Compound; Symmetry; Case; Theory; Remark; Result; experiment
Lu3 O7 Ta1; R3m, no. 160; -; r²SCANh; -; magnetization M 0.00 Bohr magnetons per atom; -
Cl1 I1 Li2; P4̄m2, no. 115; -; r²SCAN+rVV10; -; formation energy -1.71 eV per atom; -
Br1 Ca2 H3; R3̄m, no. 166; -; r²SCAN+rVV10; -; formation energy -0.98 eV per atom; -
Nb1 Te5 Y4; I4/m, no. 87; -; DFT (r2SCAN); -; theoretical band-gap energy 0.00 eV; -
Al2 B1 In1 N4; P4̄2m, no. 111; +1% [001] uniaxial strain; PBE0@PBE; -; theoretical lowest direct band-gap energy E_dir 3.963 eV; -
B2 Fe2 Mn3; C2/c, no. 15; -; DFT (r2SCAN); the magnetic order is undecided; "maximum local moment m_max 2.95 μB; saturation magnetization 2.10 T; absolute spin polarisation at the Fermi level 38 %; energy by which FM order is favored over the best competing order 3 meV per magnetic atom"; -
Cd3 K2 Pb1; P6₃/mmc, no. 194; -; DFT-PBE; -; formation energy -0.13 eV per atom; -
wurtzite CdSe; -; (0001) biaxial strain, ε = -1%; HSE06@PBE; -; theoretical band-gap energy 1.43 eV; unstrained CdSe (α, P63mc): band gap = 1.74 eV (298 K)
BaCaZr2O6; R3; -; DFT (r2SCAN); -; magnetization M 0.00 Bohr magnetons per atom; -
PbCdSSe; P3m1; +0.5% uniaxial strain along [11-20]; HSE06@PBE; -; theoretical band-gap energy 1.04 eV; -
Na1 Se2 Y1; R3̄m, no. 166; in the NaYS₂ lattice; HSE06@PBE; -; theoretical lowest direct band-gap energy E_dir 3.534 eV; -
omega-phase Hf; -; -; DFT-PBEsol; -; volume 21.4 Å3/atom; Hf (P63/mmc): volume = 22.35 Å³/atom (diffraction)
Cd1 S1; P6₃/mmc, no. 194; -; PET-MAD-S 1.6 (machine-learned potential); -; energy relative to zinc blende 110.6 meV atom⁻¹; -
φ-AgIn2; I4/mcm; -0.5% biaxial strain in the (001) plane; DFT-PBEsol; -; "a-axis lattice constant 6.793 Å; c-axis lattice parameter 5.620 Å; density 8.645 g/cm^3; nearest-neighbor distance averaged over all atoms 2.888 Å; minimum first-shell distance around Ag 2.810 Å; distance from silver to the furthest atom in its first coordination sphere 2.928 Å"; unstrained AgIn2 (CuAl2 type, I4/mcm): a = 6.883, c = 5.615 Å
As3 Lu2 O12 Rb3; P1̄, no. 2; -; DFT (r2SCAN); -; magnetization M 0.00 Bohr magnetons per atom; -
KLi2Cu3As2; R-3m; -; r²SCAN+rVV10; -; volume 18.1 Å3/atom; -